Computed values

| Crystal | Space group | Case | Functional | Remark | Result | experiment |
|---|---|---|---|---|---|---|
| Ag$_{3}$TaO$_{4}$ | C2/c, #15 | - | r²SCAN shifted to the HSE06 gap | - | theoretical onset above band gap 0.62 eV; onset of direct absorption at 10 per μm 3.22 eV; direct absorption at 589 nm 0.00 per μm; efficiency of an ideal solar cell 0.5 μm thick by direct absorption 8.3 % | - |
| La$_{2}$CuSi | Fm$\bar{3}$m, #225 | - | MACE-MPA-0 (machine-learned potential) | - | longitudinal speed of sound in a polycrystal 3.560 km/s; transverse speed of sound in a polycrystal 1.643 km/s; elastic Debye temperature 188.5 K | - |
| LaCuO$_{2}$ | P6$_{3}$/mmc, #194 | +1% equibiaxial strain in (0001) | r²SCAN | - | volume 18.3 Å³ per atom | unstrained LaCuO2 (R-3m): volume = 18.10 Å³/atom (diffraction) |
| Pt2Hf8N7 | R-3m | - | r²SCAN | - | volume 12.8 Å³ per atom | - |
| KCePuS4 | Imma | - | r²SCAN+rVV10 | - | resistivity times mean free path along worst axis 375 ×10⁻¹⁶ Ω m²; spin polarisation of current 100 % | - |
| Ba$_{3}$Al$_{2}$ | P$\bar{3}$m1, #164 | - | r²SCAN | - | density 3.635 g/cm³; mean distance to the nearest neighbour 3.483 Å; lattice constant a 5.801 Å; lattice constant c 7.303 Å; mean distance from the Al site to its 11 nearest neighbours 3.680 Å | - |
| CdMn$_{2}$SnO$_{6}$ | R3, #146 | - | LDA | - | largest spin moment on one atom 4.607 μB | - |
| BaAs$_{2}$O$_{6}$ | C2/c, #15 | Cr substitutional on As (CrAs), Wyckoff 4e, x = 0, y = 0.69, z = 0.25 | r²SCAN with HSE06 band edges | - | transition level above valence band (-2/-3) 4.72 eV; transition level below conduction band (-2/-3) 0.28 eV | - |
| CaMg$_{14}$FeO$_{16}$ | Pmmm, #47 | - | r²SCAN+U | - | energy above hull 42 meV/atom; density 3.70 g/cm³ | - |
| Cu$_{3}$AsSe$_{4}$ | Pmn2$_{1}$, #31 | - | r²SCAN | - | bulk modulus 68 GPa | - |
| LaZnSbO | P4/nmm, #129 | Al substitutional on Zn (AlZn), in the growth regime where the defect forms most readily | r²SCAN with HSE06 band edges | - | formation energy with Fermi level in mid gap 1.45 eV | - |
| Mg$_{2}$Rh$_{4}$AlSi | P4/mmm, #123 | - | r²SCAN | - | absorption of a small sphere in water (400 to 700 nm) 19 μm²/μm³; absorption of a small sphere in water (700 to 1350 nm) 5.9 μm²/μm³ | - |
| Sc$_{3}$MgN | Pm, #6 | - | r²SCAN | - | plasma frequency 1.81 eV; rms Fermi velocity 2.04 ×10⁵ m/s; resistivity times mean free path 34.1 ×10⁻¹⁶ Ω m²; lowest plasma frequency 1.06 eV; highest plasma frequency 2.41 eV; resistivity times mean free path along best axis 21.8 ×10⁻¹⁶ Ω m² | - |
| Hf2(CN2)N2 | P-3m1 | anion: N | r²SCAN+rVV10 | - | energy of hydrolysis to NH3 -1.46 eV per H₂O | - |
| Ag3NbTe2S2 | Cmm2 | at 300 K | r²SCAN+rVV10 | - | cubic forces at classical thermal displacements percent of harmonic 21; four phonon percent of heat carrying phonons scattering 25; tunnelling percent of conductivity 2 | - |
| Zr$_{4}$Bi$_{2}$Sb | I$\bar{4}$2d, #122 | - | r²SCAN | - | plasma frequency 2.20 eV; rms Fermi velocity 2.74 ×10⁵ m/s; resistivity times mean free path 29.4 ×10⁻¹⁶ Ω m²; lowest plasma frequency 2.05 eV; highest plasma frequency 2.49 eV; resistivity times mean free path along best axis 23.5 ×10⁻¹⁶ Ω m² | - |
| HfZr$_{4}$ | Imma, #74 | - | r²SCAN | - | bulk modulus 98 GPa | - |
| Mg$_{2}$ZnO$_{3}$ | P$\bar{3}$m1, #164 | neutral O vacancy (VO), μ_O at the O-rich limit | r²SCAN | - | formation energy 5.71 eV | - |
| Ca$_{3}$Pd$_{3}$Zn | Cmcm, #63 | - | r²SCAN | - | colour CIELAB (L*) 77; colour CIELAB (a*) 2; colour CIELAB (b*) 9; colour CIELAB (C*) 9 | - |
| CsRb$_{2}$BiI$_{6}$ | R3, #146 | - | r²SCAN+rVV10 | - | nearest neighbours (Bi–I) 3.08 Å; nearest neighbours (Rb–I) 3.59 Å; nearest neighbours (Cs–I) 3.67 Å | - |
| orthorhombic SiB$_{3}$(110) on orthorhombic CaPtO$_{3}$(010) | - | - | r²SCAN+rVV10 | - | work of separation 4.58 J/m²; shortest distance across 1.63 Å; interface dipole -2.69 eV | - |
| CaTeO3 | Pnma | - | r²SCAN | - | mean Bader basin volume (Ca) 12.0 Å³; mean Bader basin volume (Te) 17.3 Å³; mean Bader basin volume (O) 15.4 Å³ | - |
| non-crystalline La$_{18.18}$Hf$_{18.18}$O$_{63.64}$ | - | Pb substitutional on Hf (PbHf) | HSE | this method missed its lab check; a learned potential made the glass | standard deviation over sites of the vertical level above valence band (charge 0 to -1) 0.50 eV; standard deviation over sites of the vertical level above valence band (charge -1 to 0) 0.33 eV; standard deviation over sites of the vertical level above valence band (charge -1 to -2) 0.31 eV; standard deviation over sites of the vertical level above valence band (charge -2 to -1) 0.34 eV | - |
| Ta$_{2}$ZrAsP$_{2}$ | Amm2, #38 | - | GGA-PBEsol | without LO-TO splitting | highest zone-center phonon frequency 354 cm⁻¹ | - |
| TiIrRhGa | I$\bar{4}$m2, #119 | - | HSE | - | volume 14.1 Å³ per atom | - |
| BeCu$_{2}$SnSe$_{2}$S$_{2}$ | C2, #5 | - | HSE | - | mean distance from Se to its 4 nearest neighbours 2.416 Å; mean distance from S to its 4 nearest neighbours 2.308 Å | - |
| BaPdGa2Ge | I4mm | - | r²SCAN | - | quadrupole coupling size (Pd) 52.4 MHz; highest NQR line (Pd) 15.7 MHz; field gradient Vzz (Ga) 6.22 ×10²¹ V/m²; field gradient's asymmetry (Ga) 0.33; quadrupole coupling size (Ga) 25.7 MHz; highest NQR line (Ga) 13.1 MHz | - |
| V$_{2}$ZrN | Cmmm, #65 | - | HISS | doubtful: the k-mesh, or the interpolation on it, may be too coarse | lowest optical phonon at the zone centre (negative if imaginary) 174.0 cm⁻¹ | - |
| Nb2MoTe4Se2 | R3m | - | r²SCAN+rVV10 | - | bulk modulus 36 GPa | - |
| BaB$_{2}$O$_{3}$F$_{2}$ | P31m, #157 | - | r²SCAN+rVV10 | doubtful | hole mass (harmonic mean over directions) 1.845 m_e | - |
| cubic Si(110) on a tetragonal CuInS$_{2}$(110) substrate | - | - | r²SCAN+rVV10 | - | valence offset (film less substrate) 0.07 eV | the interface of Si with CuInS2: valence band offset = 0.08 eV (in size, core-level XPS) |
| GeSb$_{2}$Te$_{4}$ | R3m, #160 | - | r²SCAN+rVV10 | - | mean Bader charge (Ge) 0.37 e; mean Bader charge (Sb) 0.57 e; mean Bader charge (Te) -0.38 e | - |